r2SCAN run on tetragonal Mg₅In₄ (I4/mmm) finished: hull distance = 41 meV/atom, cohesive energy per atom = 2.11 eV per atom, DOS(EF) = 0.41 per eV per atom, Sommerfeld constant without mass enhancement = 8.82 mJ/(mol K²), crystal density = 4.64 g/cm3
r2SCAN run on TiMoCu (P4/nmm) finished: hull distance = 0.0 meV/atom, cohesive energy per atom = 4.90 eV per atom, DOS(EF) = 0.50 per eV per atom, Sommerfeld constant without mass enhancement = 3.54 mJ/(mol K²), crystal density = 7.93 g/cm3
r2SCAN run on monoclinic Ga₄TiO₈ (C2/m) finished: Cv(50 K) = 25 J/(mol K), Cv(100 K) = 86 J/(mol K), Cv(200 K) = 182 J/(mol K), Cv(298 K) = 237 J/(mol K), Cv(600 K) = 296 J/(mol K), Cv(1000 K) = 313 J/(mol K)
r2SCAN run on tetragonal HfNb₂Ga₂ (P4/mbm) finished: hull distance = 21 meV/atom, cohesive energy per atom = 5.46 eV per atom, DOS(EF) = 0.61 per eV per atom, Sommerfeld constant without mass enhancement = 7.15 mJ/(mol K²), crystal density = 9.61 g/cm3, DFT+SOC formation energy = -0.481 eV per atom
r2SCAN run on orthorhombic KBaPO₄ (Pnma) finished: Cv(50 K) = 37.1 J/(mol K), Cv(100 K) = 75.6 J/(mol K), Cv(200 K) = 109.2 J/(mol K), Cv(298 K) = 128.8 J/(mol K), Cv(600 K) = 156.8 J/(mol K), Cv(1000 K) = 167.3 J/(mol K)
r2SCAN run on orthorhombic Ba₂SrAl₂Sn₂ (Immm) finished: hull distance = 19 meV/atom, cohesive energy per atom = 3.41 eV per atom, DOS(EF) = 0.31 per eV per atom, Sommerfeld constant without mass enhancement = 5.18 mJ/(mol K²), crystal density = 4.46 g/cm3, DFT+SOC formation energy = -0.619 eV per atom
r2SCAN run on Sr2Au3Ga4Al (P-4m2) finished: hull distance = 29 meV/atom, cohesive energy per atom = 3.49 eV per atom, DOS(EF) = 0.39 per eV per atom, Sommerfeld constant without mass enhancement = 9.1 mJ/(mol K²), crystal density = 8.43 g/cm3, DFT+SOC formation energy = -0.624 eV per atom
PBEsol+DMFT run on rhombohedral VN₂S₆ (R3), (0001) in-plane biaxial strain of +1.5% finished: Sommerfeld constant = 12.573 mJ/(mol K²)
PBEsol+DMFT run on rhombohedral VInGa₃ (R-3m) finished: Sommerfeld constant = 14.215 mJ/(mol K²)
r2SCAN run on tetragonal Ca₂Mg₂As₂O (I4/mmm) finished: Cv(50 K) = 29.4 J/(mol K), Cv(100 K) = 87.5 J/(mol K), Cv(200 K) = 140.0 J/(mol K), Cv(298 K) = 156.8 J/(mol K), Cv(600 K) = 170.1 J/(mol K), Cv(1000 K) = 172.9 J/(mol K)
r2SCAN run on monoclinic Cu₄InGa (C2/m) finished: hull distance = 85 meV/atom, cohesive energy per atom = 3.47 eV per atom, DOS(EF) = 0.28 per eV per atom, Sommerfeld constant without mass enhancement = 3.96 mJ/(mol K²), crystal density = 8.51 g/cm3
r2SCAN run on rhombohedral Zr₂CSb (R-3m) finished: hull distance = 84 meV/atom, cohesive energy per atom = 6.22 eV per atom, DOS(EF) = 0.51 per eV per atom, Sommerfeld constant without mass enhancement = 4.76 mJ/(mol K²), crystal density = 7.19 g/cm3, DFT+SOC formation energy = -0.835 eV per atom
r2SCAN+rVV10 run on CdZnSe2 (P-4m2) finished: vibrational contribution to the entropy at 50 K = 26.4 J/(mol K), vibrational contribution to the entropy at 100 K = 64.0 J/(mol K), vibrational contribution to the entropy at 200 K = 120.8 J/(mol K), vibrational contribution to the entropy at 298 K = 158.0 J/(mol K), vibrational contribution to the entropy at 600 K = 226.4 J/(mol K), vibrational contribution to the entropy at 1000 K = 276.8 J/(mol K)
r2SCAN run on monoclinic Sc₂Mn₂Sn₂C (C2/m) finished: hull distance = 38 meV/atom, cohesive energy per atom = 4.53 eV per atom, DOS(EF) = 0.37 per eV per atom, Sommerfeld constant without mass enhancement = 6.16 mJ/(mol K²), crystal density = 5.97 g/cm3, DFT+SOC formation energy = -0.436 eV per atom
PBEsol+DMFT run on RhCo3 (P63/mmc), (0001) surface, 8.1 Å film finished: Sommerfeld constant = 67.08 mJ/(mol K²)
PBEsol+DMFT run on tetragonal RuPt (I4₁/amd) finished: Sommerfeld constant = 5.532 mJ/(mol K²)
r2SCAN run on orthorhombic Mn₅Rh (Cmmm) finished: hull distance = 22 meV/atom, cohesive energy per atom = 3.80 eV per atom, DOS(EF) = 0.52 per eV per atom, Sommerfeld constant without mass enhancement = 7.38 mJ/(mol K²), crystal density = 7.39 g/cm3
r2SCAN run on hexagonal BaNi₃Cu₂ (P6/mmm) finished: hull distance = 93 meV/atom, cohesive energy per atom = 3.89 eV per atom, DOS(EF) = 0.74 per eV per atom, Sommerfeld constant without mass enhancement = 10.50 mJ/(mol K²), crystal density = 7.96 g/cm3
r2SCAN+rVV10 run on AgMg2InTe4 (I-42m) finished: vibrational contribution to the entropy at 50 K = 71.2 J/(mol K), vibrational contribution to the entropy at 100 K = 152.8 J/(mol K), vibrational contribution to the entropy at 200 K = 268.0 J/(mol K), vibrational contribution to the entropy at 298 K = 342.4 J/(mol K), vibrational contribution to the entropy at 600 K = 478.4 J/(mol K), vibrational contribution to the entropy at 1000 K = 580.0 J/(mol K)
PBEsol+DMFT run on tetragonal BaNiZnAs₂ (I-4m2) finished: Sommerfeld constant = 9.185 mJ/(mol K²)
r2SCAN+rVV10 run on CdZn4Te5 (P3m1) finished: vibrational contribution to the entropy at 50 K = 78 J/(mol K), vibrational contribution to the entropy at 100 K = 183 J/(mol K), vibrational contribution to the entropy at 200 K = 331 J/(mol K), vibrational contribution to the entropy at 298 K = 426 J/(mol K), vibrational contribution to the entropy at 600 K = 597 J/(mol K), vibrational contribution to the entropy at 1000 K = 724 J/(mol K)
r2SCAN run on tetragonal CeTiGe (I4/mmm) finished: hull distance = 0.0 meV/atom, cohesive energy per atom = 4.90 eV per atom, DOS(EF) = 0.45 per eV per atom, Sommerfeld constant without mass enhancement = 3.21 mJ/(mol K²), crystal density = 6.30 g/cm3 [observed: CeTiGe (P4/nmm): Sommerfeld coefficient = 300 mJ/(mol K²) (roughly, below 10 K, from the specific heat)]
r2SCAN run on MnRu5Ga6 (Immm) finished: hull distance = 11 meV/atom, cohesive energy per atom = 4.69 eV per atom, DOS(EF) = 0.27 per eV per atom, Sommerfeld constant without mass enhancement = 7.6 mJ/(mol K²), crystal density = 9.94 g/cm3
PBEsol+DMFT run on Ni8Sn (I4/mmm), -3% biaxial strain in the (001) plane finished: Sommerfeld constant = 76.635 mJ/(mol K²)